[DFT-r2SCAN] monoclinic Na3PuTi2S6 (sodium plutonium titanium sulfide) in C2/m: calculated band gap = 0.00 eV
[DFT-r2SCAN] orthorhombic intermetallic Ba4InSn3 in Pmm2: reflectance at a wavelength of 450 nm = 43 %, reflectance at a wavelength of 550 nm = 44 %, reflectance at a wavelength of 633 nm = 43 %, reflectance at a wavelength of 650 nm = 43 %
[DFT-r2SCAN] monoclinic intermetallic ScPd2Au8 in C2/m: Fermi-level density of states g(E_F) in the presence of SOC = 0.39 per eV per atom
[r2SCAN+D3(BJ)] B2PSb in R3m, neutral F interstitial, 32-atom cell, from the pure elements: formation energy E_f = -0.05 eV
[HSE06+D3] tetragonal LiMg2InTe4 (lithium magnesium indium telluride) in I-42m: E_form = -0.84 eV atom⁻¹
[r2SCAN+rVV10 with HSE06 band edges] antiperovskite Sr3SnO in Pm-3m, interstitial O, in the growth that favours it most (remark: further charges may be stable): E_f(q = 0, E_F = E_VBM) = 1.65 eV, E_f(q = -1, E_F = E_VBM) = 2.16 eV, E_f(q = -2, E_F = E_VBM) = 2.89 eV
[DFT-r2SCAN] monoclinic silicon(IV) oxide in C2/c, (100) surface plane, SiO termination above O, from the bulk band edges: E_vac − E_VBM = 10.00 eV; vs experiment: SiO2 (amorphous): surface ionisation energy 9.4 eV
[r2SCAN+rVV10] rhombohedral Cs3In2Cl9 (cesium indium chloride) in R-3c: E_form = -1.94 eV atom⁻¹
[DFT-HSE06] trigonal diyttrium triselenide in P-3m1, strained +1.5% in shear between [1-100] and [0001] (remark: doubtful): effective mass of electrons = 0.37 m_0
[r2SCAN+rVV10 shifted to the HSE06 gap] triclinic C16H8BrClF3NO in P-1: long-wavelength refractive index = 1.88, ε_∞ = 3.53, n(589 nm) = 2.00, birefringence in the long-wavelength limit = 0.620, birefringence Δn at 589 nm = 0.836, threshold energy for direct absorption of 1 per micrometer = 3.14 eV
[DFT-HSE06] beta-GaO(OH) in Pmn21: calculated band gap = 5.21 eV; vs experiment: GaO(OH) (Pnma): band gap 4.9 eV (nanostructure, UV-vis absorption)
[DFT-PBEsol] tetragonal Cs2SbOF5 in I4mm (remark: without LO-TO splitting): highest phonon wavenumber at q = 0 (without LO–TO splitting) = 769 cm-1
[DFT-HSE06] SnS2 in #166, substitutional samarium impurity at the tin site, site 6c at 0 0 0.44 (remark: 4f levels left out): (+1/0) CTL above the VBM = 0.05 eV, (+1/0) CTL below the CBM = 2.22 eV, (0/-1) CTL above the VBM = 0.50 eV, (0/-1) CTL below the CBM = 1.77 eV
[DFT-r2SCAN] tetragonal intermetallic Ca4LaPd5 in P4/mmm: reflectance at a wavelength of 450 nm = 44 %, reflectance at a wavelength of 550 nm = 62 %, reflectance at a wavelength of 633 nm = 66 %, reflectance at a wavelength of 650 nm = 67 %
[r2SCAN with HSE06 band edges] tetragonal CuHg2AlS4 (copper mercury aluminum sulfide) in I-4, S-site vacancy (VS), at the defect's most favorable μ limit (remark: further charges may be stable): formation energy (E_F = E_g/2) = 1.55 eV
[r2SCAN+rVV10 with HSE06 band edges] ZrSe2 (0001)/MoO3 (100) interface: valence band lineup (ZrSe2 measured from MoO3) = 3.01 eV, conduction band lineup (ZrSe2 measured from MoO3) = 0.656 eV
[DFT-r2SCAN] monoclinic Cs3EuF7 (cesium europium fluoride) in Cm: effective mass of electrons = 33.00 m_0
[DFT-r2SCAN] orthorhombic RhPdP (rhodium palladium phosphide) in Pnma: product of resistivity and electron mean free path along the least favourable axis = 42.7 ×10⁻¹⁶ Ω m²
[r2SCAN+rVV10] trigonal NaLiOsBr6 (sodium lithium osmium bromide) in P-31c: E above hull = 32 meV per atom, cohesive energy per atom = 3.12 eV atom⁻¹, mass density = 4.87 g/cm³, formation enthalpy with spin-orbit coupling = -0.883 eV atom⁻¹
[r2SCAN+rVV10] tetragonal La4BiTe3 (lanthanum bismuth telluride) in I4/mmm: shear modulus G = 28.3 GPa, Young's modulus (Y) = 73.2 GPa, Poisson's ratio = 0.29, mass density = 6.93 g/cm³, incompressibility K = 58.8 GPa, universal anisotropy = 3.6
[DFT (LDA)] cubic KSbN2 in Fd-3m: mean atomic volume = 21.9 Å³/atom
[DFT-r2SCAN] BaCaAuZn in Amm2: shear modulus G = 11.3 GPa, Young's modulus (Y) = 30.2 GPa, Poisson's ratio = 0.33, mass density = 5.97 g/cm³, incompressibility K = 29.0 GPa, universal anisotropy = 1.2
[DFT-r2SCAN] monoclinic CaHf(PO4)2 in C2/m (remark: without LO-TO splitting): highest phonon wavenumber at q = 0 (without LO–TO splitting) = 1221 cm-1
[DFT-r2SCAN] tetragonal Sr11Ge4N6 in P4/nbm: calculated lowest direct bandgap = 0.33 eV